HSE06 hybrid DFT gives ordered Sn0.5Ge0.5Se (Pmn2_1) (on the lattice of SnGeS2) a computed minimum direct energy gap of 1.276 eV.
HSE06@PBE predicts that low quartz (silica) (+3.6% uniaxial strain along [0001]) has a computed minimum direct energy gap of 7.851 eV. In experiments on unstrained SiO2 (P42/mnm), the optical gap is 8.75 eV (single crystal, 290 K, optical absorption threshold).
DFT (PBEsol) predicts that ZnInAlO4 (R3m) has a computed minimum direct energy gap of 1.841 eV.
vdW-DF-cx predicts that ordered Sc0.5Ga0.5N (R-3m) (on the lattice of ScInN2) has a computed minimum direct energy gap of 1.196 eV.
HSE03 predicts that ZrPdSi (F-43m) has a computed minimum direct energy gap of 1.564 eV.
WC gives BaCu2S2 (I4/mmm) a computed minimum direct energy gap of 0.426 eV. When BaCu2S2 (α, Pnma) is measured, the band gap is 2.3 eV.
HSE06@PBE predicts that KBr (potassium bromide) (Fm-3m) (on the lattice of RbBr) has a computed minimum direct energy gap of 5.252 eV. In experiments on unstrained KBr (rock-salt, Fm-3m), the band gap is 7.5 eV (approximate).
HSE06@PBE gives ordered Sn0.25Ge0.25Si0.5O2 (C2) (+2.4% biaxial strain in the (100) plane, other dimensions held) a computed minimum direct energy gap of 5.145 eV.
WC gives ordered In0.5Al0.5N (R3m) (+1.6% biaxial strain in the (0001) plane) a computed minimum direct energy gap of 0.826 eV. Measurements on In0.5Al0.5N (alloy, wurtzite, P63mc) find an optical gap of 2.56 eV (film, sputtered on sapphire, degenerate n-type 10^20-10^21 cm-3, Burstein-Moss shifted).
HSE06 hybrid DFT gives In3AlSb2As2 (C2) (+0.8% biaxial strain in the (100) plane) a computed minimum direct energy gap of 0.515 eV.
r2SCAN+D3(BJ) predicts that B1 lithium hydride (at 10 GPa) has a computed minimum direct energy gap of 3.399 eV.
GW (G0W0@PBE) gives LiNbO2 (P63/mmc) (+0.75% biaxial strain in the (0001) plane) a computed minimum direct energy gap of 2.383 eV.
HSE06 hybrid DFT gives AlGa3N4 (P-43m) a computed minimum direct energy gap of 3.550 eV. Experiment gives AlGa3N4 (alloy, P63mc) a band gap of 3.95 eV (film, 106 nm, 300 K, spectroscopic ellipsometry).
HSE06@PBE gives zinc-blende ZnS (F-43m) (+6.75% shear strain between [001] and [110]) a computed minimum direct energy gap of 3.150 eV. Experimentally, unstrained ZnS (β, F-43m) has a band gap of 3.6 eV (0 K).
GW (G0W0@PBE) gives hexagonal lithium antimonide (at 1.5 GPa) a computed minimum direct energy gap of 2.614 eV. Experimentally, Li3Sb (Fm-3m) has a smallest direct gap of 3.1 eV (film, optical).
revPBE gives RbYS2 (R-3m) a computed minimum direct energy gap of 3.029 eV.
DFT (PBEsol) gives InGaO3 (R32) (-1.5% biaxial strain in the (10-10) plane) a computed minimum direct energy gap of 1.852 eV. Measurements on unstrained InGaO3 (β-Ga2O3 type, C2/m) find a band gap of 3.3 eV (approximate).
AM05 predicts that half-Heusler HfPtGe (F-43m) (+2.4% uniaxial strain along [001], other dimensions held) has a computed minimum direct energy gap of 1.073 eV.
PBEsol+D3 gives KLaSn2O6 (I-42m) (-2.25% biaxial strain in the (001) plane) a computed minimum direct energy gap of 1.668 eV.
GW (G0W0@PBE) gives antifluorite rubidium sulfide a computed minimum direct energy gap of 4.059 eV.
HSE06 hybrid DFT gives Hf3SnO8 (Immm) (on the lattice of Ti3SnO8) a computed minimum direct energy gap of 5.224 eV.
PBE+D3(BJ) gives a two-dimensional structure of WSTe (two layers, parallel, S over W) a computed minimum direct energy gap of 0.596 eV.
HSE06@PBE predicts that AgYS2 (R-3m) has a computed minimum direct energy gap of 3.527 eV.
HSE06 hybrid DFT predicts that LiH2OCl (Cmcm) has a computed minimum direct energy gap of 7.176 eV.